formula, symmetry, system, functional, remark, result, observed
MgInF5, C2/c, -, LDA, doubtful: it includes the strain energy of another functional's geometry, formation energy -3.19 eV/atom, -
EuPt2InSi, P4/nmm, -, r2SCAN, -, field gradient Vzz (Eu) 7.55 ×10²¹ V/m²; field gradient's asymmetry (Eu) 0.00; quadrupole coupling size (Eu) 165 MHz; highest NQR line (Eu) 49.5 MHz; field gradient Vzz (In) -6.82 ×10²¹ V/m²; field gradient's asymmetry (In) 0.05, -
Rb2ThAu6, P-62m, -, r²SCAN+rVV10, -, net magnetic moment 0.00 μB/atom, -
Sr2NiSn8, P4/mmm, -, r2SCAN, -, states at the Fermi level per eV per atom of its element (Sr 4d) 0.25; states at the Fermi level per eV per atom of its element (Ni 3d) 0.51; states at the Fermi level per eV per atom of its element (Sn 5s) 0.071; states at the Fermi level per eV per atom of its element (Sn 5p) 0.32, -
Cu2GaAlSe2S2, C2, point defect V(Se), r²SCAN with HSE06 band edges, -, transition level above valence band (+2/0) 0.40 eV; transition level below conduction band (+2/0) 1.77 eV; transition level above valence band (0/-1) 1.49 eV; transition level below conduction band (0/-1) 0.68 eV; transition level above valence band (-1/-2) 1.98 eV; transition level below conduction band (-1/-2) 0.19 eV, -
I-43m Pd16S7(110) on Pnma ThSe2(100), -, -, r²SCAN+rVV10, -, shortest distance across 2.36 Å, -
InGaF4, C2/c, -, r2SCAN, -, nearest neighbours (Ga–F) 1.84 Å; nearest neighbours (In–F) 2.54 Å, -
orthorhombic LuFeO3, Pnma, -, RPBE, -, volume 11.5 Å³/atom, volume = 10.94 Å³/atom (diffraction)